Simulation summary

With r2SCAN+rVV10, we obtain for OsI2F2 (space group Cmmm) an electron effective mass for density of states calculations of 3.9 mₑ, an effective density of states in the conduction band at 300 K of 1.9e+20 per cm³, an energy offset of the next same-spin conduction band of 0.17 eV, an effective mass (holes) of 0.65 mₑ, a DOS effective mass m*$_{DOS}$ (holes) of 0.64 mₑ and an effective density of states for holes at T = 300 K of 1.3e+19 per cm³.
Calculations on Si on the Al site in Ga$_3$AlP$_4$ (space group P$\bar{4}$3m) (in the growth that favours it most) with r2SCAN with HSE06 band edges (remark: further charges may be stable) yield a formation energy (charge +1, Fermi level at VBM) of -1.03 eV and a formation energy (charge 0, Fermi level at VBM) of 1.22 eV.
Calculations on Fr$_2$PdH$_6$ (space group Fm$\bar{3}$m) with DFT (r2SCAN) yield a nearest-neighbour Pd–H distance of 1.63 Å and a nearest-neighbour Fr–H distance of 3.31 Å.
With vdW-DF3-opt1, we obtain for the CsZnAs (11$\bar{2}$0) surface (space group P$\bar{6}$m2) (4.2 Å film) a surface electron affinity χ of 1.85 eV.
With PET-OMAD-S (machine-learned potential), we obtain for LaPt$_2$GaGe (space group I4mm) a lowest zone-centre optic mode frequency (negative when imaginary) of 64.41 cm-1.
With DFT (r2SCAN), we obtain for TiTaPt$_2$ (space group P4/mmm) a total DOS at the Fermi energy calculated with SOC of 0.69 per eV per atom and a SOC-corrected cohesive energy of 6.41 eV/atom.
With DFT (r2SCAN), we obtain for Zr5MoRu4 (space group P4/mmm) a DOS at the Fermi level of 0.47 per eV per atom.
With DFT (r2SCAN), we obtain for LaB6 (space group Pm-3m) an absolute reflectance anisotropy between polarizations at 555 nm of 0 points.
Calculations on InGa5BAs7 (space group R3m) (+1.5% uniaxial strain along [0001]) with DFT (r2SCAN) (remark: without LO-TO splitting) yield an ω$_{max}$(Γ) of 612 cm-1.
Calculations on the ScRuGa (101) surface (space group Imma) (top layer a half-occupied layer of Ga, then Sc) with DFT (r2SCAN) yield a workfunction of 3.48 eV.
Calculations on KAsP$_2$O$_8$ (space group R$\bar{3}$) with DFT (r2SCAN) yield a potassium 3p occupation number per atom of 6.0, a band center ε_3p − E$_{VBM}$ of occupied K states of -10.38 eV, an arsenic 4s occupation number per atom of 0.6, a band center ε_4s − E$_{VBM}$ of occupied As states of -11.60 eV, an arsenic 4p occupation number per atom of 1.2 and a band center ε_4p − E$_{VBM}$ of occupied As states of -7.85 eV.
With DFT (r2SCAN), we obtain for K$_2$PdF$_4$ (space group C2/m) a dE_g/dP of 17.6 meV/GPa, a theoretical bandgap volume deformation potential α$_V$ of -0.51 eV, a theoretical slope of the minimum direct gap vs. ln(V/V$_0$) of -0.42 eV and an inverse volume compressibility of 29.0 GPa.
Calculations on Ba3SrTa2O9 (space group P63/m) with DFT (r2SCAN) yield a V/N of 16.5 Å³ per atom. In the lab, it shows a volume of 16.35 Å³/atom (diffraction).
With r2SCAN + SOC, we obtain for Ti$_4$Mn$_3$Pt (space group Pmmm) an anisotropy constant K of 0.41 MJ/m³, a MAE of 0.095 meV per magnetic atom and a spin-only saturation magnetization μ₀M_s of 0.09 T.
Calculations on CoAsS (space group Pmn21) with HSE06 + SOC yield a Seebeck coefficient S of the undoped material at 600 K of 266 μV/K and a Seebeck coefficient S of the undoped material at 900 K of 186 μV/K.
Calculations on ZnTlAs3O6 (space group R3) with hybrid DFT (HSE06) yield a V/N of 18.4 Å³ per atom.
With DFT (r2SCAN), we obtain for Ba$_2$Ca(VO)$_2$(PO$_4$)$_4$ (space group Pc) a theoretical band gap of 2.02 eV.
With DFT (r2SCAN), we obtain for InSb$_2$AlAs$_4$ (space group I$\bar{4}$) a ΔE$_f$ of 0.04 eV/atom.
With DFT (r2SCAN), we obtain for chalcopyrite CuBS$_2$ (+0.5% uniaxial strain along [110]) a ⟨ε$_⊥$⟩ of -0.125 %.
With r2SCAN+rVV10, we obtain for the AgMg(110)–baddeleyite-type ZrO$_2$(001) interface a separation between the metal and substrate slabs of 1.69 Å.
With r2SCAN+rVV10, we obtain for Cs6I3Cl2F (space group C2/m) a theoretical lowest direct bandgap including spin-orbit interaction of 4.04 eV.
With DFT (r2SCAN), we obtain for LaRuSbO (space group P4/nmm) a Ru NQCC (absolute value) of 43.8 MHz, a frequency of the uppermost Ru NQR line of 13.1 MHz, an electric field gradient (EFG) V$_{zz}$ at antimony nuclei of -6.31 ×10²¹ V/m², a Sb-site field-gradient asymmetry parameter of 0.00, a Sb NQCC (absolute value) of 82.8 MHz and a frequency of the uppermost Sb NQR line of 24.9 MHz.
Calculations on Y$_2$Ti$_4$O$_{11}$ (space group C2/c) (at 600 K) with DFT (r2SCAN) yield a cutoff frequency for 50% of the phonon heat transport of 71 cm-1 and a cutoff frequency for 90% of the phonon heat transport of 351 cm-1.
Calculations on OsTe$_2$ (space group Pnnm) with r2SCAN+rVV10 yield a V/N of 23.0 Å³ per atom. Measurements on OsTe2 (Pa-3) find a volume of 21.81 Å³/atom (diffraction).